DFT results

Within PET-OMAD-S (machine-learned potential), Li3As [Fm-3m] is found to have an average volume per atom of 14.0 Å³ per atom. Experimentally, Li3As (P63/mmc) has a volume of 16.27 Å³/atom (diffraction).
Zr$_{3}$TlS [Cmcm] was studied in r2SCAN, where its g(E$_{F}$) equals 0.65 per eV per atom.